First-principles data

MnNi5Pt6 (space group Cmmm)
functional: r²SCAN
states at the Fermi level: 0.88 per eV per atom

PbZnMnF6 (space group P-31c)
functional: r2SCAN+U
field gradient Vzz (Mn): 1.70 ×10²¹ V/m²
field gradient's asymmetry (Mn): 0.00
quadrupole coupling size (Mn): 13.6 MHz
highest NQR line (Mn): 4.08 MHz
field gradient Vzz (F): -5.52 ×10²¹ V/m²
field gradient's asymmetry (F): 0.46

rhombohedral BiFeO3
functional: HSE
volume: 13 Å³/atom
experimental value: volume 12.46 Å³/atom (298 K, diffraction)

UB4 (space group P4/mbm)
functional: r2SCAN-L
net magnetic moment: 0.0 μB/atom

Hf3Pb (space group Pm-3m)
functional: HSE
theoretical band gap: 0.0 eV

Pd2ZnAl2 (space group P4/mbm)
functional: r²SCAN
states at the Fermi level: 0.17 per eV per atom

Li4OI2 (space group I4/mmm)
functional: r2SCAN-L
hole mass (harmonic mean over directions): 1.696 m_e

CrRh2Zn (space group P4/mmm)
functional: r²SCAN
formation energy: -0.3 eV/atom

KBa2O6I (space group R-3), +1.6% uniaxial strain along [11-20], other dimensions held
functional: r²SCAN
theoretical smallest direct gap: 3.813 eV

Mn2Co3In (space group Cmmm)
functional: PET-OMat-S (machine-learned potential)
remark: without LO-TO splitting
highest zone-center phonon frequency: 300 cm-1

K2Zn(N3)N (space group P2/m)
functional: r2SCAN+rVV10
net magnetic moment: 0.0 μB/atom

Cs2KNp3O12 (space group R-3m)
functional: r2SCAN shifted to the HSE06 gap with spin–orbit coupling
refractive index at long wavelengths: 2.05
electronic permittivity: 4.22
refractive index at 589 nm: 2.20
birefringence at long wavelengths: 0.141
birefringence at 589 nm: 0.276
onset of direct absorption at 1 per μm: 2.58 eV

Cs2BeF4 (space group P2_1/c), F vacancy (V_F), atomic position 4e: 0.03, 0.66, 0.42
functional: DD-RSH-CAM
transition level above valence band (+1/0): 10.24 eV
transition level below conduction band (+1/0): 2.44 eV
transition level above valence band (0/-1): 11.55 eV
transition level below conduction band (0/-1): 1.13 eV

KTbPdO3 (space group C2/m)
functional: r²SCAN
remark: 4f moments left out
net magnetic moment: 0.0 μB/atom

Sn6SiO8 (space group F-43m), at 2.5 GPa
functional: r²SCAN
volume: 18 Å³/atom
experimental value: Sn6SiO8 (P63mc) at ambient pressure: volume 18.77 Å³/atom (diffraction)

NpP2IO8 (space group P-1)
functional: HSE
theoretical least direct gap: 0.09 eV

Zr9Pd11 (space group I4/m)
functional: r²SCAN
wavelength (dip in reflectance): 420 nm
reflectance (dip in reflectance): 40 %

CaZrSiO5 (100) (space group C2/c), terminated by O over O and CaZrSiO
functional: r²SCAN
filled surface states above valence top: 0.62 eV
tensile surface stress averaged over directions: 2.1 N/m

Ta2Co3Ni3 (space group Pmmm)
functional: r²SCAN
mean Bader basin volume (Ta): 12.3 Å³
mean Bader basin volume (Co): 11.7 Å³
mean Bader basin volume (Ni): 11.7 Å³

InAl4AsSb4 (space group R3m)
functional: r2SCAN+SOC
remark: doubtful: it includes the strain energy of another functional's geometry
formation energy: -0.3 eV/atom

Ti2GeH (space group I4/mcm)
functional: r²SCAN
unscreened plasma energy of free electrons: 3.34 eV
least unscreened plasma energy over polarisations: 1.99 eV
lowest plasmon: 18.43 eV
sunlight absorbed by an opaque piece: 47 %
daylight through a 10 nm film: 23 %
width of hyperbolic range: 0.00 eV

Zr2TiNi4P4 (space group Pm)
functional: r²SCAN
resistivity times mean free path along worst axis: 123 ×10⁻¹⁶ Ω m²

Sc3Ti (space group Pmm2)
functional: r²SCAN
electrons per atom (filled shells, Sc 3d): 1.9
band centre from the Fermi level (filled shells, Sc 3d): -0.91 eV
electrons per atom (filled shells, Ti 3d): 2.9
band centre from the Fermi level (filled shells, Ti 3d): -0.84 eV

SiH4 (space group I-43m), (111)-plane biaxial strain: -1.6%
functional: LDA
remark: doubtful
mean electron effective mass: 0.71 m_e